First-principles data

CoSi2 (Fm-3m), Ru migration by the vacancy mechanism, fluorite-type, on Co's site, paired with a vacancy of Co by DFT-r2SCAN => 3D migration barrier 2.38 eV, highest saddle-point energy for solute jumps 2.38 eV
Ru7Y4Ge6 (Im-3m, cubic) by DFT-r2SCAN => g(E_F) 0.60 per eV per atom
RbMnUTe5 (Pmma) by r2SCAN+rVV10 => density of states at the Fermi level with spin-orbit coupling 0.41 per eV per atom
Pt9ZrMg2 (P4/mmm, tetragonal) by DFT-r2SCAN => enthalpy of formation -0.80 eV/atom
TlPrTe2 (R-3m), (10-110) surface, ending in Te over TlPr, from the bulk band edges by r2SCAN+rVV10 (remark: 4f levels left out) => CBM depth below vacuum 3.59 eV
UGaF6 (Fm-3m, cubic) by r2SCAN+U => cell volume per atom 25.1 Å³/atom
SnWP2O8 (C2/m, monoclinic) by r2SCAN+U => average volume of tin atoms by Bader partitioning 20.6 Å3, average volume of tungsten atoms by Bader partitioning 11.1 Å3, average volume of phosphorus atoms by Bader partitioning 2.9 Å3, average volume of oxygen atoms by Bader partitioning 15.2 Å3
ScI4 (P-1, triclinic) by r2SCAN+rVV10 => Bader partial charge averaged over Sc sites 1.79 e, Bader partial charge averaged over I sites -0.45 e
delafossite PdCoO2 (R-3m), +1.5% uniaxial strain along [0001], other dimensions held by PET-OMat-S (machine-learned potential) => frequency of the lowest Γ-point optical mode (negative values denote imaginary frequencies) 155.0 cm⁻¹
Al2Fe3Si3 (P-1, triclinic), valence-band holes by r2SCAN with spin–orbit coupling (remark: The undoped crystal's own electrons and holes change the coefficient by 10 μV/K or more up to 10¹⁹ per cm³ at 600 K and up to 10²⁰ at 900 K, and the second set's often at heavier doping and lower temperature too. Those values hang on the gap, and on giving electrons and holes the same relaxation time. HSE06 gives these bands a gap of 1.00 eV) => S (900 K, doping 1e+18 cm⁻³) 192 μV/K, S (900 K, doping 1e+19 cm⁻³) 202 μV/K, S (900 K, doping 1e+20 cm⁻³) 236 μV/K, S (900 K, doping 1e+21 cm⁻³) 123 μV/K
scheelite-type PbWO4 (I41/a) by DFT-PBE => cell volume per atom 15.7 Å³/atom [experimental value: volume = 14.91 Å³/atom (1 K, diffraction)]
Y4N2Te2Se (C2/m, monoclinic) by r2SCAN shifted to the HSE06 gap => long-wavelength refractive index 2.82, high-frequency dielectric constant 7.96, refractive index at a wavelength of 589 nm 2.85, Δn (long-wavelength limit) 0.231, birefringence value (Δn) at λ = 589 nm 0.716, photon energy hν at the 1 per micron onset of direct absorption 1.14 eV
Mn7Hf4Ge6 (Im-3m, cubic) by DFT-r2SCAN => g(E_F) 0.50 per eV per atom
InCoLa3S7 (P63, hexagonal) by DFT-r2SCAN => fully spin-polarised energy range at the top of the valence band 0.05 eV, onset of opposite-spin states above the bottom of the conduction band 2.00 eV
Sc2S2Se (Immm) by DFT (LDA) (remark: doubtful: it includes the strain energy of another functional's geometry) => enthalpy of formation -1.95 eV/atom
TaHfSe4 (C2/m, monoclinic) by r2SCAN+D4 => sliding energy barrier 1.93 meV/Å^2, interlayer sliding barrier (at the harder gap if there are two) 1.93 meV/Å^2